{"compound": "C13H10BrNO", "space_group": "P-1", "method": "r2SCAN+rVV10 shifted to the HSE06 gap", "index of refraction at 15° to the b-axis for a wavelength of 589 nm": 1.64, "RI at 589 nm (along a)": 1.92, "refractive index at 32° from [001] at a wavelength of 589 nm": 2.19}
{"compound": "La2Pd3InSi4", "space_group": "P-4m2", "method": "r²SCAN", "E_form [eV per atom]": -0.83}
{"compound": "Al3SiCN3", "space_group": "Pmn21", "system": "temperature: 300", "method": "HSE06", "HSE06 lattice thermal conductivity κ_lat in the c direction at 300 K from the phonon Boltzmann equation [W/(m K)]": 182.99}
{"compound": "Hf3Co2Si4", "space_group": "C2/m", "system": "(110) face, slab thickness = 7.1 Å", "method": "r²SCAN", "surface energy σ [J/m²]": 2.10}
{"compound": "Tl3AsSe3", "space_group": "R3m", "method": "r2SCAN+rVV10", "highest phonon frequency ω_max [cm⁻¹]": 248, "highest zone-centre LO frequency [cm⁻¹]": 246, "first moment of the normalized phonon density of states [cm⁻¹]": 90, "equivalent Debye temperature for the first phonon frequency moment [K]": 172, "maximum phonon gap width Δω_max [cm⁻¹]": 91, "ZPE [meV atom⁻¹]": 16.7}
{"compound": "PdPt2Sn4", "space_group": "C2/m", "method": "r²SCAN", "Fermi-level DOS projected onto Pd 4d orbitals (per eV per Pd atom)": 0.19, "Fermi-level DOS projected onto Pt 5d orbitals (per eV per Pt atom)": 0.22, "Fermi-level DOS projected onto Sn 5s orbitals (per eV per Sn atom)": 0.072, "Fermi-level DOS projected onto Sn 5p orbitals (per eV per Sn atom)": 0.39}
{"compound": "Ca4GeN4", "space_group": "P21/c", "method": "r2SCAN + SOC", "hole-band spin splitting [meV]": 0.00, "spin-splitting parameter α of the valence band [eV Å]": 0.00, "SOC-induced conduction-band spin splitting [meV]": 0.00, "linear spin-splitting coefficient of the conduction band [eV Å]": 0.00}
{"compound": "Rh2CaSrGe2", "space_group": "P4mm", "method": "r²SCAN", "ratio of absorption cross-section to particle volume for a small sphere suspended in water at wavelengths of 400 to 700 nm [μm²/μm³]": 21, "ratio of absorption cross-section to particle volume for a small sphere suspended in water at wavelengths of 700 to 1350 nm [μm²/μm³]": 7.1}
{"compound": "In2Cu2Pt4B", "space_group": "I4/mmm", "method": "r²SCAN", "interband contribution to ε2 at 0.5 eV": 31, "interband contribution to ε2 at 0.75 eV": 34, "interband contribution to ε2 at 1 eV": 24, "interband contribution to ε2 at 1.25 eV": 15, "interband contribution to ε2 at 1.5 eV": 12, "interband contribution to ε2 at 2 eV": 15}
{"compound": "ZrYBa2O6", "space_group": "C2/m", "method": "LDA", "density of states within about 0.2 eV of the Fermi energy [states/eV per atom]": 1.041}
{"compound": "SbInO3", "space_group": "R3c", "method": "OFR2", "E_form [eV per atom]": -1.46}
{"compound": "KAuCl4", "space_group": "C2/c", "method": "r²SCAN", "mh* (harmonic average over directions) [m_e]": 2.403}
{"compound": "Ti2NiH2", "space_group": "I4/mmm", "method": "r²SCAN", "softest optical mode frequency at q = 0 (negative if unstable) [cm⁻¹]": 177.8}
{"compound": "InGaSe2Cl2", "space_group": "P21", "method": "HSE06", "magnetic moment [μB/atom]": 0.00}
{"compound": "Zn2Ba2P2O", "space_group": "C2/m", "method": "r²SCAN", "constant-volume specific heat capacity at 298 K [J g⁻¹ K⁻¹]": 0.336}
{"compound": "wurtzite BeO", "space_group": "P63mc", "system": "on the r2SCAN structure", "measured": "band gap = 10.6 eV (wurtzite)", "method": "r2SCAN with independent particles and HSE06's gap, where absorption reaches 1 per μm", "calculated optical bandgap (Eg^opt) [eV]": 9.60}
{"compound": "ordered Hg0.5Zn0.5S", "space_group": "Pmn21", "system": "substitutional Li impurity at the Zn site, in the growth limit that most favours this defect", "method": "r2SCAN with HSE06 band edges", "defect formation energy of the +1 charge state for EF at the valence band edge [eV]": 1.27, "defect formation energy of the 0 charge state for EF at the valence band edge [eV]": 0.74, "defect formation energy of the -1 charge state for EF at the valence band edge [eV]": 0.77}
{"compound": "ScH2Cl", "space_group": "R-3m", "method": "r2SCAN + SOC", "r²SCAN energy gap with spin-orbit interaction [eV]": 0.30}
{"compound": "γ-MoC", "space_group": "P-6m2", "system": "C and Mo on each other's sites, charge: 0", "method": "r²SCAN", "remark": "ends as another defect, in which an exchanged atom lies far from the site that it was given", "close anti-site pair energy [eV]": 14.15}
{"compound": "In2SiF8", "space_group": "C2/m", "method": "r2SCAN + SOC", "hole-band spin splitting [meV]": 0.00, "spin-splitting parameter α of the valence band [eV Å]": 0.00, "SOC-induced conduction-band spin splitting [meV]": 0.00, "linear spin-splitting coefficient of the conduction band [eV Å]": 0.00}
{"compound": "CuBiOSe", "space_group": "P4/nmm", "system": "Se 3d XPS peak, reference: 2H-NbSe2, in space group 194", "method": "r²SCAN", "binding energy with respect to the top of the valence band [eV]": 53.90, "core-level binding energy shift [eV]": 0.80, "initial-state BE shift [eV]": 0.47, "screening contribution to the core-level shift [eV]": 0.33}
{"compound": "alpha-Ga4GeO8", "method": "the study of doping limits (r2SCAN, against HSE06's band edges)", "p-type doping limit relative to the valence band maximum [eV]": 2.16, "n-type Fermi-level limit below EC [eV]": 0.38}
{"compound": "TaTi2Hf", "space_group": "P4/mmm", "method": "r²SCAN", "density of states at the Fermi energy including spin-orbit interaction [per eV per atom]": 0.91, "binding energy per atom relative to free atoms (SOC included) [eV per atom]": 5.66}
{"compound": "MgCa2O3", "space_group": "P-3m1", "system": "vacant Ca site", "method": "r2SCAN with HSE06 band edges", "zero-phonon line (ZPL) for electron capture at q = -1 [eV]": 4.18, "relaxation energy for electron capture in charge state -1 [eV]": 1.20, "avg. phonon energy (e⁻ capture at q = -1) [meV]": 54, "Huang–Rhys factor S (lower bound, electron capture, q = -1)": 22.2, "configuration-coordinate crossing-point barrier for electron capture by the -1 charge state [eV]": 1.85, "emission peak energy for radiative electron capture in charge state -1 [eV]": 2.98}
{"compound": "SnZn2SiAs4", "space_group": "I-42m", "method": "r2SCAN shifted to the HSE06 gap", "long-wavelength refractive index": 3.43, "electronic part of the relative permittivity (εel)": 11.7, "refractive index at 589 nm": 3.67, "long-wavelength birefringence": 0.023, "birefringence at a wavelength of 589 nm": 0.416, "direct absorption edge (α = 1 μm⁻¹) [eV]": 0.86}
{"compound": "InCl5", "space_group": "P2/m", "method": "r2SCAN+rVV10", "E_form [eV per atom]": -0.97}
{"compound": "AlCdAsSe", "space_group": "R3m", "system": "substitutional Fe impurity at the Al site", "method": "r2SCAN+rVV10 with HSE06 band edges", "transition level ε(0/-1) measured from the VBM [eV]": 1.29, "transition level ε(0/-1) measured down from the CBM [eV]": 0.71}
{"compound": "PtLaSiN", "space_group": "P4/nmm", "method": "r²SCAN", "mean atomic volume [Å³ per atom]": 16.8}
{"compound": "AlGeS", "space_group": "R-3m", "system": "CB electrons", "method": "HSE06 + SOC", "S (900 K, doping 1e+18 cm⁻³) [uV/K]": -233, "S (900 K, doping 1e+19 cm⁻³) [uV/K]": -485, "S (900 K, doping 1e+20 cm⁻³) [uV/K]": -304, "S (900 K, doping 1e+21 cm⁻³) [uV/K]": -133}
{"compound": "YNa2SbTe4", "space_group": "P2/m", "method": "r2SCAN+rVV10", "principal EFG component Vzz at the Y site [×10²¹ V/m²]": -0.63, "EFG asymmetry parameter η at the Y site": 0.71, "principal EFG component Vzz at the Sb site [×10²¹ V/m²]": 2.11, "EFG asymmetry parameter η at the Sb site": 0.47, "Sb NQCC (absolute value) [MHz]": 27.7, "highest NQR transition frequency for Sb [MHz]": 8.00}
{"compound": "CsBiSiS4", "space_group": "P21/c", "method": "r2SCAN+rVV10", "principal EFG component Vzz at the Cs site [×10²¹ V/m²]": 5.81, "EFG asymmetry parameter η at the Cs site": 0.27, "Cs NQCC (absolute value) [MHz]": 0.482, "highest NQR transition frequency for Cs [MHz]": 0.102, "principal EFG component Vzz at the Bi site [×10²¹ V/m²]": 8.86, "EFG asymmetry parameter η at the Bi site": 0.05}
{"compound": "VPtS2", "space_group": "R-3m", "method": "r²SCAN", "reflectance at 450 nm [%]": 48, "reflectance at 550 nm [%]": 54, "reflectance at 633 nm [%]": 56, "reflectance at 650 nm [%]": 56}